Simulation summary

At the r²SCAN+rVV10 level, Cl5Na2Pd (space group Cmcm) shows a formation energy of -1.38 eV atom⁻¹.

At the DFT (r2SCAN) level, Co2HfIn3Ni2 (space group P-4m2) shows a net spin moment of 0.40 Bohr magnetons per atom.

According to r²SCAN+U+rVV10, Cs4LiMn3Br12 (space group Im-3m) has an average net Bader charge per Cs atom of 0.85 e, an average net Bader charge per Li atom of 0.92 e, an average net Bader charge per Mn atom of 1.39 e and an average net Bader charge per Br atom of -0.71 e.

At the r²SCAN+rVV10 level, Na2U2O7 (space group C2/m) shows a K_0 of 76 GPa.

According to r²SCAN+U shifted to the HSE06 gap, graftonite Fe3O8P2 has a refractive index at 589 nm in a direction 34° from the a axis of 1.76, a refractive index for 589 nm light polarised at an angle of 6° to the b-axis of 1.77 and a refractive index (589 nm, 24° from c) of 1.77.

At the DFT (r2SCAN) level, In2IrLa (space group Pbcm) shows an atomic volume of 23.4 Å³/atom.

At the DFT (r2SCAN) level, Mn2Ru4GaGe (space group R-3m) shows a d ln μ/d ln V of the magnetic moment μ of 1.03 and a bulk modulus under hydrostatic loading of 231 GPa.

According to DFT (r2SCAN), GaNi2Rh (space group P4/mmm) has a shear modulus of 68.0 GPa, a Young's modulus E of 184 GPa, a Poisson's ratio ν of 0.35, a density of 9.92 g/cm3, a bulk modulus under hydrostatic loading of 202 GPa and an elastic anisotropy (universal index) of 4.6.

At the SevenNet-0+D3(BJ) (machine-learned potential) level, dimorphite (As4S3) (-0.5% equibiaxial strain in (001)) (remark: doubtful: it relaxed to a cell whose proportions differ from the given one's by over 8%) shows a strain energy per atom of 0.055 meV per atom and an average in-plane stress (tensile positive) of -0.075 GPa.

At the r²SCAN+U level, Fe2K3NaO8 (space group P-3m1) shows a mean combined spin moment of each Fe atom and the polarization it induces of 2 μB.

At the r²SCAN+rVV10 level, C7H6INO4S (space group P21/c) shows an energy above the convex hull of 281 meV per atom, a cohesive energy E_c of 4.78 eV atom⁻¹, a density of 2.30 g/cm3 and a heat of formation with spin-orbit effects included of -0.340 eV atom⁻¹.

According to hybrid DFT (HSE06), ScAlO3 perovskite (space group Pnma) has a theoretical energy band gap of 6.57 eV.

According to DFT (r2SCAN), La5Pb3I (space group P63/mcm) has an electron occupation of the 6p subshell per lead atom of 3.0, a Pb 6p-band center vs. E_F (occupied states) of -1.43 eV, an electron occupation of the 5p subshell per iodine atom of 4.9 and an I 5p-band center vs. E_F (occupied states) of -5.32 eV.

At the DFT (PBEsol) level, Pt3Sn4 (space group C2/m) shows an electronic DOS in a window of about ±0.2 eV centered on the Fermi energy of 0.322 states/eV per atom, a G_H of 38.49 GPa, a Hill Young's modulus E_H of 104.2 GPa, a ν_VRH of 0.354, an aggregate compressional wave velocity V_P of 3.728 km s⁻¹ and a polycrystalline shear wave velocity of 1.772 km s⁻¹.

According to DFT (r2SCAN), marcasite-type NiSe2 has a principal EFG component V_zz at the Ni site of 1.58 ×10²¹ V/m², an asymmetry parameter of the electric field gradient at Ni of 0.39, an abs(C_Q) for Ni of 6.18 MHz, a highest ν_NQR(Ni) of 3.17 MHz, a principal EFG component V_zz at the Se site of 41.7 ×10²¹ V/m² and an asymmetry parameter of the electric field gradient at Se of 0.14.

According to GW (G0W0 from r²SCAN), CaIrO3-type GeMgO3 has a theoretical energy band gap of 5.61 eV. When GeMgO3 (Pbca) is measured, the optical gap is 5.68 eV (polycrystal, 295 K, diffuse reflectance).

At the hybrid DFT (HSE06) level, As2BiSn (space group R3m) shows a theoretical energy band gap of 0.00 eV.

According to DFT (r2SCAN), GeSc6Se3Si2 (space group C2/m) has a ρλ figure of merit along the worst transport axis of 53.0 ×10⁻¹⁶ Ω m².

At the r²SCAN+rVV10 level, a tetragonal CuAlS2 (110)/tetragonal Si3Ge (112) [diamond structure (110)] heterostructure (remark: not checked against measurements) shows a ΔE_v (CuAlS2 relative to Si3Ge) of -0.91 eV and a ΔE_c (CuAlS2 relative to Si3Ge) of 0.88 eV.

At the r²SCAN+rVV10 level, melt-quenched amorphous 78.8TiO2-17.6ZnO-3.6Ta2O5 (mol%) (remark: a learned potential made the glass) shows an amorphous limit of thermal conductivity (Cahill–Pohl) at 300 K of 1.1 W m-1 K-1, a Cahill-Pohl minimum thermal conductivity at high temperature of 1.4 W m-1 K-1, a longitudinal elastic wave speed of 6.01 km s⁻¹ and a transverse sound velocity v_t of 3.12 km s⁻¹.

According to DFT (r2SCAN), Nb2SbTi4W (space group I4/mmm) has an atomic volume of 17.3 Å³/atom.

At the DFT (r2SCAN) level, CuGaLa2S5 (space group Cmc21) shows a theoretical lowest direct bandgap of 1.23 eV.

According to DFT (r2SCAN), PuScSe2 (space group R-3m) has a magnitude of the Pu spin magnetic moment with spin-orbit coupling of 4.95 μB and a net spin magnetic moment including spin–orbit interaction of 5.44 μB per formula unit.

At the DFT (r2SCAN) level, GaIn4P4Sb (space group Imm2) shows a lowest zone-center optical phonon frequency (negative if imaginary) of 37.97 cm⁻¹.

At the AM05 level, Li3N (space group P6/mmm) (+2% biaxial strain in the (0001) plane, other dimensions held) (remark: without LO-TO splitting) shows a highest phonon wavenumber at q = 0 (without LO–TO splitting) of 674 cm⁻¹.

At the SOGGA level, AlGa4InSb6 (space group P3m1) (uniaxial strain ∥ [11-20]: -1.5%) (remark: without LO-TO splitting) shows a highest phonon wavenumber at q = 0 (without LO–TO splitting) of 323 cm⁻¹.

According to DFT (r2SCAN), AuSn2 (space group Pnnm) has a reflectivity for light of wavelength 450 nm of 71 %, a reflectivity for light of wavelength 550 nm of 70 %, a reflectivity for light of wavelength 633 nm of 69 % and a reflectivity for light of wavelength 650 nm of 70 %.

According to DFT (r2SCAN), hexagonal InN has an abs(C_Q) for N of 0.039 MHz and a highest ν_NQR(N) of 0.029 MHz.

According to hybrid DFT (HSE06), a neutral P monovacancy in CdCs2MgP2 (space group P-4m2) (24-atom host supercell) has a theoretical HOMO-LUMO gap of 0.000 eV.

At the hybrid DFT (HSE06) level, Hf3In5 (space group Pmmm) (remark: doubtful: it includes the strain energy of another functional's geometry) shows a formation energy of -0.21 eV atom⁻¹.

At the r²SCAN with spin–orbit coupling level, Sr6N2Te3 (space group I4/mmm) (remark: The undoped crystal's own electrons and holes change the coefficient by 10 μV/K or more up to 10¹⁸ per cm³ at 900 K, and the second set's often at heavier doping and lower temperature too. Those values hang on the gap, and on giving electrons and holes the same relaxation time. r2SCAN usually makes a gap too narrow. HSE06 gives these bands a gap of 1.59 eV) shows an intrinsic conductivity normalised by the relaxation time τ at 600 K of 0.00028 ×10¹⁸ per Ω m s and an intrinsic conductivity normalised by the relaxation time τ at 900 K of 0.016 ×10¹⁸ per Ω m s.

At the DFT (r2SCAN) level, As3O2Sc4Sr2 (space group I4/mmm) shows a shortest Sc–O bond length of 2.16 Å, a shortest Sr–O bond length of 2.60 Å and a shortest Sc–As bond length of 2.79 Å.